- LiGeSe2 [P-1], P on Se's site, site 2i at 0.29 0.78 0.4: r2SCAN with HSE06 band edges (remark: further charges may be stable) zero phonon line (electron capture at charge 0) 1.29 eV, relaxation energy (electron capture at charge 0) 0.97 eV, mean phonon energy (electron capture at charge 0) 24 meV, lower bound on the Huang Rhys factor (electron capture at charge 0) 41.3, classical barrier to nonradiative capture (electron capture at charge 0) 0.03 eV
- Pd4PtAu3 [I4/mmm, tetragonal]: r2SCAN log moment slope with log volume 2.01, hydrostatic bulk modulus 180 GPa
- GaSe2 [P2_1/c, monoclinic]: r2SCAN+rVV10 density 4.98 g/cm³, energy above competing phases 77 meV/atom, cohesive energy 3.31 eV/atom
- CaNb3Se6 [P6_3/mcm, hexagonal]: r2SCAN formation energy -1.31 eV/atom
- AsGa3N4 [R3m, rhombohedral]: GFN1-xTB (tight binding) lowest optical phonon at the zone centre (negative if imaginary) -57.07 cm⁻¹
- HfZr2Rh [P4/mmm, tetragonal]: r2SCAN formation energy -0.42 eV/atom
- Ca3AgSn [Cmcm, orthorhombic]: r2SCAN computed band gap 0.00 eV
- monoclinic Ta6S: r2SCAN density 15.14 g/cm³, energy above competing phases -1 meV/atom, cohesive energy 7.56 eV/atom, states at Fermi level 0.55 per eV per atom; vs experiment: density = 15.18 g/cm³ (X-ray density)
- Ag2PdF8 [C2/m, monoclinic]: r2SCAN electron mass (at 16° from the normal to the ab plane) 3.4 m_e, electron mass (along b) 3.7 m_e, electron mass (at 16° from a) 7.2 m_e
- Ca3Ir4Ge13 [Pm-3n]: r2SCAN nearest neighbours (Ir–Ge) 2.50 Å, nearest neighbours (Ge–Ge) 2.56 Å, nearest neighbours (Ca–Ge) 3.19 Å
- MnCrTiO6 [P4_2nm, tetragonal]: r2SCAN+U nearest neighbours (Mn–O) 1.89 Å, nearest neighbours (Cr–O) 1.90 Å, nearest neighbours (Ti–O) 1.92 Å
- Ta4VMo5 [P4/mmm, tetragonal]: r2SCAN plasma frequency 7.50 eV, rms Fermi velocity 7.52 ×10⁵ m/s, resistivity times mean free path 7.20 ×10⁻¹⁶ Ω m², lowest plasma frequency 6.94 eV, highest plasma frequency 7.77 eV, resistivity times mean free path along best axis 6.69 ×10⁻¹⁶ Ω m²
- amorphous 53.8Al2O3-46.2SiO2 (mol%): r2SCAN+rVV10 (remark: a learned potential made the glass; this method failed its lab check; its conductivities tend to be low) Allen-Feldman thermal conductivity at 300 K 1.25 W/(m K), thermal diffusivity at 300 K 0.554 mm²/s
- Ni2VBO6 [Pnma, orthorhombic]: r2SCAN+U hole mass (along c) 3.1 m_e, hole mass (along a) 4.7 m_e, hole mass (along b) 11 m_e
- RhPt3Zn [Cmcm, orthorhombic]: r2SCAN states at Fermi level with spin-orbit coupling 0.83 per eV per atom, cohesive energy with spin-orbit coupling 4.69 eV/atom
- Cs2NaScH6 [Fm-3m, cubic]: r2SCAN computed band gap 3.33 eV
- Rh6IrZn [C2/m, monoclinic], 193Ir Mössbauer spectroscopy: r2SCAN isomer shift against Ir metal (Ir) 0.77 mm/s
- MgNb2O6 [Pnma, orthorhombic]: HSE06 volume 11.5 Å³/atom; vs experiment: MgNb2O6 (Pbcn): volume = 11.31 Å³/atom (diffraction)
- Ba4Ga3Ge [Pmm2, orthorhombic], V(Ba)^{0} (next to 8 Ba, 3 Ga and 4 Ge), 32-atom cell, μi = μi(pure element): PBEsol formation energy 2.03 eV
- Y3ScSi2 [Immm]: r2SCAN elastic constant (C11) 116 GPa, elastic constant (C12) 43.1 GPa, elastic constant (C13) 33.8 GPa, elastic constant (C22) 124 GPa, elastic constant (C23) 41.2 GPa, elastic constant (C33) 181 GPa
- Y2MgSe4 [Pnma, orthorhombic]: r2SCAN+rVV10 distance to the next valence band 0.01 eV
- SiO2 [Pn-3m, cubic]: r2SCAN volume 9.0 Å³/atom; vs experiment: SiO2 (P3221): volume = 12.56 Å³/atom (diffraction)
- CsIBr2 [P6_3/mmc, hexagonal]: BEEF-vdW (remark: doubtful: it relaxed to a cell whose proportions differ from the given one's by over 8%; without LO-TO splitting) highest zone-center phonon frequency 189 cm-1
- C13H22O4 [P-1, triclinic]: r2SCAN+rVV10 mean electron effective mass 2.50 m_e
- HfTi3Al2 [P-3m1, trigonal]: r2SCAN mean Bader charge (Hf) 0.44 e, mean Bader charge (Ti) 0.72 e, mean Bader charge (Al) -1.30 e
- La2Pd6Au [P-3m1, trigonal]: r2SCAN plasma frequency 2.86 eV, rms Fermi velocity 5.08 ×10⁵ m/s, resistivity times mean free path 30.9 ×10⁻¹⁶ Ω m², lowest plasma frequency 2.30 eV, highest plasma frequency 3.72 eV, resistivity times mean free path along best axis 18.1 ×10⁻¹⁶ Ω m²
- KCaBr3 (010) [Pnma, orthorhombic], Br-terminated, with Ca beneath, from the bulk band edges: r2SCAN+rVV10 surface electron affinity 1.57 eV
- HfMo3 [Immm, orthorhombic]: r2SCAN elastic constant (C44) 112 GPa, elastic constant (C55) 68.5 GPa, elastic constant (C66) 67.2 GPa
- Mo5S6Se4 [Cm, monoclinic]: r2SCAN+D3(BJ) volume 18.9 Å³/atom
- In6AlAs4Sb3 [R3m, rhombohedral], V(Sb)^{0} (next to 1 Al and 3 In), 42-atom cell, μi = μi(pure element): PBEsol (remark: doubtful: it relaxed to a cell whose proportions differ from the given one's by over 8%) formation energy 1.86 eV
- NaCl-type ThS: r2SCAN shear modulus 41 GPa, Young's modulus 110 GPa
- PrCuO2 [R-3m]: r2SCAN (remark: 4f levels left out) band gap's slope at 300 K (by vibrations at a fixed lattice) -0.59 meV/K, band gap's zero point shift (by vibrations at a fixed lattice) -267 meV, band gap's shift at 300 K (by vibrations at a fixed lattice) -371 meV